Computed values

Compound & Space group & System & Functional & Remark & Result & measured \\
\hline
Ce$_3$NbO$_6$Cl$_3$ & #176 & - & r²SCAN+U & - & bulk modulus K 100 GPa & - \\
indium oxide (In$_{16}$O$_{17}$) & #38 & - & perturbation theory (r²SCAN) & - & high-frequency dielectric constant ε$_∞$ used in the AMSET calculation 5.3 & - \\
Sr-Al compound Sr$_2$Al$_7$ & #164 & - & r²SCAN & - & reflectance at 450 nm 66 %; reflectance at 550 nm 67 %; reflectance at 633 nm 67 %; reflectance at 650 nm 67 % & - \\
Ca-Bi compound CaBi & #194 & - & PET-OMat-S (machine-learned potential) & without LO-TO splitting & top zone-centre optical mode 174 1/cm & - \\
SnN2Te2 & C2/m & - & r²SCAN+rVV10 & - & reflectance at 450 nm 37 %; reflectance at 550 nm 32 %; reflectance at 633 nm 31 %; reflectance at 650 nm 31 % & - \\
ZrTiTaW$_2$C$_5$ & #156 & - & r²SCAN & - & formation energy per atom -0.5 eV/atom & - \\
Ga3BN4 & Cm & (010) surface, ending in Ga3BN4 over Ga3BN4, from the bulk band edges & HSE & - & surface electron affinity (EA) 2.2 eV & - \\
Na$_2$SeF$_6$ & #162 & - & r²SCAN & - & average electron effective mass 1.80 m₀ & - \\
Mg-Ga compound Mg$_2$Ga & #190 & - & r²SCAN & - & σ$_{abs}$/V for a small spherical nanoparticle in water at λ = 400–700 nm 6.6 μm²/μm³; σ$_{abs}$/V for a small spherical nanoparticle in water at λ = 700–1350 nm 2.4 μm²/μm³ & - \\
potassium sodium osmium oxide (K$_3$NaOs$_2$O$_9$) & #194 & - & r²SCAN & - & cell volume per atom 15 Å3/atom & volume 14.87 Å³/atom (293 K, diffraction) \\
scandium silver oxide (Sc$_3$AgO) & #74 & temperature: 300 & r²SCAN & - & r2SCAN BTE 4ph share of heat-carrying phonon scattering at room temperature 8.6 %; phonon MFP at 50% of cumulative κ$_L$ at room temperature from the Boltzmann transport equation with r2SCAN 21.8 nm & - \\
SrCaZr$_2$N$_2$S$_2$F$_2$ & #25 & - & HSE & - & computed E$_g$^dir 2.90 eV; computed energy gap including spin-orbit interaction 2.90 eV & - \\
zirconium rhodium phosphide (Zr$_6$RhP$_2$) & #189 & - & r²SCAN & metallic, and in good metals electrons carry most of the heat & ratio of bulk modulus to shear modulus 2.07; speed of sound (longitudinal) 5.72 km/s; transverse sound velocity 3.10 km/s; mean sound speed 3.46 km/s; Debye temperature θ$_D$ 385 K; κ$_{min}$ 0.93 W/m-K & - \\
Ruddlesden-Popper Sr$_3$Mn$_2$O$_7$ & - & - & GW (G0W0@r²SCAN) & - & computed E$_g$^dir 2.58 eV; computed energy gap including spin-orbit interaction 2.56 eV; quasiparticle weight at the valence band maximum 0.69; QP weight at the CBM 0.70 & - \\
YTa(PO4)2(SO4) & Cc & - & r²SCAN & signs depend on the cell's orientation & linear electro-optic coefficient r$_{11}$ -2.85 pm/V; linear electro-optic coefficient r$_{33}$ 1.67 pm/V; linear electro-optic coefficient r$_{21}$ 1.24 pm/V; linear electro-optic coefficient r$_{23}$ -1.17 pm/V; linear electro-optic coefficient r$_{42}$ -0.83 pm/V; linear electro-optic coefficient r$_{13}$ -0.68 pm/V & - \\
PtGeSeS$_2$ & #12 & (001) slab, S termination above Ge & r²SCAN+rVV10 & - & surface energy γ 0.2 J/m2 & - \\
Cu4Ag3In3Sn2 & R3m & - & PET-OMat-S (machine-learned potential) & - & C44 6.86 GPa; Poisson's ratio (Voigt–Reuss–Hill average) 0.403; isotropic aggregate V$_P$ 3.253 km/s; aggregate shear-wave velocity V$_S$ 1.312 km/s; θ$_D$ from elastic constants 161.7 K & - \\
Cd$_4$TeSe$_3$ & #25 & - & r²SCAN & - & temperature coefficient of the conduction band edge at room temperature (fixed lattice) -0.12 meV/K; zero-point shift ΔE$_{CBM}$ excluding lattice expansion -17 meV; electron–phonon renormalisation of the conduction band minimum at room temperature with fixed lattice parameters -48 meV & - \\
Pd$_2$GeSi & #26 & keeping the Ni$_2$GeSi lattice & HSE12+SOC & - & computed band gap 0.0 eV & - \\
Sr$_2$GaGeP & #11 & positive charge carriers (holes) & HSE06 with spin–orbit coupling & - & Seebeck coefficient (1e+18 cm⁻³ doping, 600 K) 241 uV/K; Seebeck coefficient (1e+19 cm⁻³ doping, 600 K) 268 uV/K; Seebeck coefficient (1e+20 cm⁻³ doping, 600 K) 114 uV/K & - \\
thallium copper tantalum telluride (TlCu$_2$TaTe$_4$) & #5 & temperature: 300 & Boltzmann equation in PET-MAD, on a structure that the potential relaxed and DFT didn't & - & Tr(κ$_L$)/3 at room temperature (BTE, ML interatomic potential) 0.20 W/m-K; lattice thermal conductivity (LTC) along the highest-LTC direction, MLFF-based BTE, 300 K 0.31 W/m-K; κ$_L$ along the lowest-κ direction at room temperature (MLIP, BTE) 0.11 W/m-K; anisotropy factor κ$_{lat}$(max)/κ$_{lat}$(min) at room temperature from the BTE with MLIP force constants 2.80; κ$_L$,avg (300 K, isotopically pure, BTE, MLIP) 0.20 W/m-K; average phonon linewidth as a percentage of frequency at room temperature from a BTE calculation with a machine learning potential (MLP) 7.39 % & - \\
amorphous Sn76Zn14In10 oxide & - & - & r²SCAN+rVV10 & a learned potential made the glass & κ$_{min}$ (Cahill-Pohl, 300 K) 0.98 W/m-K; high-temperature minimum thermal conductivity (Cahill model) 1.1 W/m-K; v$_L$ 5.27 km/s; shear wave velocity 2.72 km/s & - \\
potassium lanthanum vanadium sulfide (KLaVS$_4$) & #2 & - & HSE & - & computed band gap 1.7 eV & - \\
sodium iron vanadium oxide (NaFe$_3$V$_3$O$_{12}$) & #1 & - & r²SCAN+U & - & modulus of rigidity 37.4 GPa; modulus of elasticity 98.6 GPa; ν 0.32; density 3.66 g cm⁻³; K 88.6 GPa; universal elastic anisotropy (A$_U$) 0.31 & - \\